AgCuHgSnTe4 [I-4] by r²SCAN+rVV10 -> elastic constant (C16) -0.5 GPa
MoCu4 [I4/m] by DFT (LDA) -> calculated band gap 0.00 eV
Ba2HfTaS6 [R-3m] by DFT-r2SCAN -> states at the Fermi level 0.091 per eV per atom
MgPt7Ge2Bi2 [I4/mmm] by DFT-r2SCAN -> colour CIELAB (L*) 83, colour CIELAB (a*) 0.00, colour CIELAB (b*) -1, colour CIELAB (C*) 1
Sr29Ac2O32 [C2/m] by DFT-r2SCAN -> calculated band gap 3.36 eV
melt-quenched amorphous (ZnO)0.525(SnO2)0.383(Ga2O3)0.093 by r²SCAN+rVV10 (remark: a learned potential made the glass; this method failed its lab check; its conductivities tend to be low) -> Allen-Feldman thermal conductivity (600 K) 0.903 W/(m K)
SrAgCuGe2 [I-4m2] by DFT-r2SCAN -> volume 20.0 Å³ per atom
RbKAuSb [Amm2], Te substituting for Sb (10-fold site), 1 in 8 by DFT-PBEsol -> substitution energy -0.15 eV
K2HfTaO6 [Fm-3m], Sr substituting for K, 1 in 8 by SG4 -> substitution energy -4.56 eV
LaFe4Sb12 [Im-3] by r²SCAN+D4 -> lattice constant a 9.131 Å [experiment: a = 9.139 Å]
β-Ga0.5Al1.5O3/β-AlGaO3 interface on β-AlGaO3(010) by a dielectric-dependent hybrid + spin-orbit coupling -> electron barrier from the first layer into the second -0.406 eV, calculated first layer's gap 6.927 eV, calculated second layer's gap 6.405 eV
LaAgGa2Al [I-4m2] by DFT-HSE06 -> lowest optical phonon at the zone centre (negative if imaginary) 68.91 cm⁻¹
C11b Zr2Pd by DFT-r2SCAN -> resistivity at 300 K 21.0 μΩ cm
InCrWO6 [P-31c] by DFT-HSE06 -> sizes of the largest moments within atomic spheres (Cr) 2.44 μB
RuCo6Ag3 [P3m1] by DFT-PBEsol -> lowest optical phonon at the zone centre (negative if imaginary) 29.96 cm⁻¹
magnesiocoulsonite (MgV2O4), (001) biaxial strain, ε_∥ = +3%, ε_⊥ = 0 by MACE-MPA-0 (machine-learned potential) (remark: not the ground state) -> lowest optical phonon at the zone centre (negative if imaginary) 59.40 cm⁻¹